compound, symmetry, case, theory, result, experiment
Zr2Mo3Fe, "P6_3/mmc, #194", -, r²SCAN, volumetric mass density 8.34 g/cm3; energy of cohesion 5.58 eV per atom; DOS at the Fermi level 0.664 per eV per atom, -
Al5P3As2, R3m, on the lattice of Ga5P3As2, GGA-PBE, calculated band-gap energy 1.39 eV, -
lanthanum sulfide, "P-3m1, #164", -, PW91, calculated minimum direct band gap 2.163 eV, "La2S3 (γ, Th3P4-defect structure, I-43d): optical gap = 2.9 eV"
wurtzite BP, P63mc, at 3 GPa, GFN1-xTB (tight binding), average volume per atom 11.8 Å^3/atom, BP (F-43m) at ambient pressure: volume = 11.68 Å³/atom (diffraction)
ordered HfS0.5Se1.5, "P-3m1, #164", "nanosheet, 1-layer slab", PBE+D3(BJ), energy of cleavage 0.41 J m-2, -
MnPdAs, "F-43m, #216", -, GGA-PBE, volumetric mass density 7.31 g/cm3; energy relative to competing phases 122 meV atom⁻¹; energy of cohesion 3.70 eV per atom; DOS at the Fermi level 0.29 per eV per atom, -
FeScNbO6, P1, -, r²SCAN+U, volumetric mass density 4.35 g/cm3; energy relative to competing phases 148 meV atom⁻¹, -
Ta2TcOs, "Fm-3m, #225", -, r²SCAN, formation energy per atom -0.48 eV per atom, -
rhombohedral graphite (C), R-3m, "sheet, 5 layers", rSCAN, work function Φ 4.42 eV, "C (graphene monolayer, P63/mmc): work function = 4.65 eV (monolayer, ultraviolet photoemission spectroscopy)"
LuGaO3, "P6_3/mmc, #194", lattice parameters set to LuAlO3 values, HSE06@PBE, calculated minimum direct band gap 5.098 eV, -
ordered NaBr0.5Cl0.5, "P4/mmm, #123", -, DFT-LDA, harmonic mean of the directional hole effective masses 1.029 m₀, -
InBSeF4, F-43m, -, DFT-LDA, formation energy per atom -2.10 eV per atom, -
RbTl3SnTe4, P-43n, -, HSE, calculated minimum direct band gap 1.34 eV, -
KBeBi, "P6_3/mmc, #194", -, HSE, calculated minimum direct band gap 1.25 eV, -
Rb2PtS2, "Immm, #71", -, r²SCAN+rVV10, ε_s 7.8, -
Na2Te4O11, "Imm2, #44", -, r²SCAN, average volume per atom 16.1 Å^3/atom, -
GdIr2B2, "I4/mmm, #139", -, r²SCAN, volumetric mass density 13.05 g/cm3; energy relative to competing phases 74 meV atom⁻¹; energy of cohesion 6.88 eV per atom; DOS at the Fermi level 0.27 per eV per atom, -
LiNbIrIn, "F-43m, #216", -, r²SCAN, electronic contribution to the dielectric constant 22.50; frequency of the softest optical mode at the Brillouin-zone center 166 cm^-1; ω_max(Γ) with LO–TO splitting 405 cm^-1, -
LiAsTe2, "Cc, #9", -, r²SCAN+rVV10, volumetric mass density 5.22 g/cm3; energy relative to competing phases 25 meV atom⁻¹; energy of cohesion 2.84 eV per atom, -
Ba2TiSbS6, "P-3m1, #164", -, GGA-PBEsol, lowest zone-center optical phonon frequency (negative if imaginary) -50.03 cm^-1, -
Tl2PdBr6, "Fm-3m, #225", -, r²SCAN+rVV10, volumetric mass density 6.30 g/cm3; energy relative to competing phases -40 meV atom⁻¹; energy of cohesion 2.64 eV per atom, -
Bi2O2Se, I4/mmm, -, GGA-PBEsol, lowest zone-center optical phonon frequency (negative if imaginary) 54.76 cm^-1; average κ_L at 300 K 2.484 W/m·K; κ_ph(300 K) perpendicular to the c axis 3.022 W/m·K; lattice thermal conductivity parallel to c (300 K) 1.407 W/m·K; directionally averaged lattice thermal conductivity at 300 K without isotope scattering 2.498 W/m·K, "thermal conductivity = 1 W/(m K) (polycrystal, 295 K, measured total), thermal conductivity = 1.74 W/(m K) (single crystal, in the basal plane, 300 K, frequency-domain thermoreflectance), thermal conductivity = 0.92 W/(m K) (single crystal, along c, 300 K, frequency-domain thermoreflectance)"
chalcopyrite CuGaSe2, I-42d, -, r²SCAN with spin-orbit coupling, "split-off energy Δ_0 at the VBM in r²SCAN 0.141 eV; VBM spin splitting (r2SCAN) 3 meV; α_R (VBM, r2SCAN) 0.15 eV Å; r²SCAN VB-edge uniaxial spin fraction 50 %; r2SCAN overall share of valence-band-edge spins along a single axis 50 %", -
IrAuZn2Ge2, "R3m, #160", -, PET-OMat-S (machine-learned potential), formation energy per atom -0.16 eV per atom, -